compound; symmetry; system; theory; result; experiment
γ-caesium lead triiodide; -; -; rev-vdW-DF2; "lattice constant a 9.138 angstrom; length of lattice vector b 12.505 angstrom; unit-cell parameter c 8.204 angstrom"; a = 10.455, b = 4.801, c = 17.773 Å (powder X-ray diffraction, on the paper's own axes)
Sc2InAlN4; Pm; -; DFT (r2SCAN); "lattice constant a 5.234 angstrom; length of lattice vector b 3.431 angstrom; unit-cell parameter c 6.007 angstrom; crystallographic density Dx 4.429 g/cm³; nearest-neighbor distance averaged over all atoms 2.000 angstrom; cell angle beta (conventional cell) 90.14 degrees"; -
Nb5Au; C2/m; -; DFT (r2SCAN); "lattice constant a 10.22 angstrom; length of lattice vector b 3.464 angstrom; unit-cell parameter c 6.395 angstrom; crystallographic density Dx 10.21 g/cm³; nearest-neighbor distance averaged over all atoms 2.837 angstrom; cell angle beta (conventional cell) 108.2 degrees"; -
Cs2AuAs; Cmcm; at 2 GPa; DFT (r2SCAN); "lattice constant a 10.82 angstrom; length of lattice vector b 7.740 angstrom; unit-cell parameter c 6.440 angstrom; crystallographic density Dx 6.620 g/cm³; nearest-neighbor distance averaged over all atoms 3.057 angstrom; shortest As nearest-neighbour distance 2.493 angstrom"; -